Calculated properties

4H-ZnS / hybrid DFT (HSE06) / calculated smallest direct gap 3.41 eV [observed: band gap = 3.85 eV (4H)]
AgPbBiCl6 in P-31c / hybrid DFT (HSE06) / calculated smallest direct gap 3.71 eV / calculated electronic band gap E_g with SOC included 2.46 eV / calculated minimum direct band gap with spin-orbit coupling 2.46 eV
Ca4Ta2O9 in P-3c1 / hybrid DFT (HSE06) / calculated smallest direct gap 6.28 eV / calculated electronic band gap E_g with SOC included 6.24 eV / calculated minimum direct band gap with spin-orbit coupling 6.24 eV
fresnoite-type Ba2VSi2O8 / hybrid DFT (HSE06) / calculated smallest direct gap 4.14 eV
PbLaO2Cl in P21/m / hybrid DFT (HSE06) / calculated smallest direct gap 4.38 eV / calculated electronic band gap E_g with SOC included 4.06 eV / calculated minimum direct band gap with spin-orbit coupling 4.24 eV
rippite (KNbSi2O7) / hybrid DFT (HSE06) / calculated smallest direct gap 5.31 eV / calculated electronic band gap E_g with SOC included 5.27 eV
SrCaAuBi in P4/nmm / r²SCANh / calculated smallest direct gap 0.97 eV / density 7.53 g cm⁻³ / energy relative to competing phases 44 meV atom⁻¹
YGaTeO6 in P-31c / hybrid DFT (HSE06) / calculated smallest direct gap 5.39 eV / calculated electronic band gap E_g with SOC included 5.33 eV / calculated minimum direct band gap with spin-orbit coupling 5.38 eV
C14H14O5 in P-1 / hybrid DFT (HSE06) / calculated smallest direct gap 2.85 eV / calculated electronic band gap E_g with SOC included 2.85 eV
Ba2CaAs2 in Ibam / hybrid DFT (HSE06) / calculated smallest direct gap 1.14 eV
w-BN in P63mc / GW (G0W0@r²SCAN) / calculated smallest direct gap 10.82 eV / quasiparticle weight at the valence band maximum 0.84 / CBM quasiparticle weight Z 0.86 [observed: BN (hexagonal (layered), P63/mmc): smallest direct gap = 6.42 eV (film, 300 K, photocurrent excitation spectroscopy)]
CuFe2(AsO4)2(OH)2 in P-1 / hybrid DFT (HSE06) / calculated smallest direct gap 3.90 eV